Computed values

crystal & symmetry & case & functional & longitudinal speed of sound in a polycrystal [km/s] & transverse speed of sound in a polycrystal [km/s] & elastic Debye temperature [K] & experiment \\
\hline
B1 barium monoselenide & - & - & DFT-LDA & 3.828 & 2.152 & 219.6 & - \\
ordered Mg0.5Zn0.5O & R3m, No. 160 & under uniaxial strain of +2.25% in the [11-20] direction & DFT (PBEsol) & 6.591 & 3.135 & 460.2 & - \\
zinc-blende InAs & F-43m & at 1.5 GPa & DFT (PBEsol) & 4.146 & 2.150 & 237.4 & InAs (F-43m) at ambient pressure: longitudinal speed of sound 4.35 km/s, transverse speed of sound 2.35 km/s; InAs (sphalerite, F-43m) at ambient pressure: Debye temperature 249 K \\
zinc telluride & - & 1.5 GPa & PET-OMAD-S (machine-learned potential) & 3.823 & 1.988 & 220.2 & ZnTe (F-43m) at ambient pressure: longitudinal speed of sound 3.8 km/s (298 K); ZnTe (cubic, F-43m) at ambient pressure: Debye temperature 225 K (single crystal) \\
antifluorite sodium monosulfide & - & biaxial ε_∥ = +1%, (001) plane & DFT (PBEsol) & 5.283 & 3.110 & 359.9 & - \\
zinc-blende CdTe & F-43m & +1.6% uniaxial strain along [110] & DFT (PBEsol) & 3.196 & 1.560 & 160.4 & unstrained CdTe (cubic, F-43m): Debye temperature 160 K; unstrained CdTe (zincblende, F-43m): longitudinal speed of sound 3.35 km/s, transverse speed of sound 1.7 km/s (300 K) \\
Na2AuSn & F-43m & - & PET-OMAD-S (machine-learned potential) & 3.015 & 1.504 & 182.6 & - \\
ordered Na0.5Li1.5Te & Pn-3m, No. 224 & - & DFT (PBEsol) & 3.619 & 2.033 & 229.9 & - \\
Au2Bi & Fd-3m & - & PET-OMAD-S (machine-learned potential) & 3.096 & 1.254 & 153.7 & Debye temperature 153 K (cubic Laves phase, single crystal, calorimetric, low-temperature heat capacity) \\
indium monophosphide & - & - & DFT (PBEsol) & 4.809 & 2.610 & 295.0 & longitudinal speed of sound 5.13 km/s (zincblende, 300 K), transverse speed of sound 3.1 km/s (zincblende, 300 K), Debye temperature 422 K (300 K, calorimetric) \\
L12 Pt3Pb & Pm-3m & - & PET-OMAD-S (machine-learned potential) & 3.567 & 1.549 & 203.2 & - \\
antiperovskite Ca3NGe & - & - & PET-OMAD-S (machine-learned potential) & 6.004 & 3.651 & 432.1 & - \\
cubic cadmium difluoride & - & 10 GPa & PET-OMAD-S (machine-learned potential) & 5.469 & 2.299 & 337.2 & CdF2 (Fm-3m) at ambient pressure: Debye temperature 328 K; CdF2 (fluorite, Fm-3m) at ambient pressure: longitudinal speed of sound 4.838 km/s (295 K, Hill average of single-crystal constants, ultrasonic pulse), transverse speed of sound 2.26 km/s (295 K, Hill average of single-crystal constants, ultrasonic pulse) \\
As3 Bi1 Mg6 & Cm, No. 8 & - & DFT (PBEsol) & 4.216 & 2.171 & 255.4 & - \\
ordered LiZn0.75Cd0.25As & P-43m, No. 215 & - & DFT (PBEsol) & 4.757 & 2.854 & 360.2 & - \\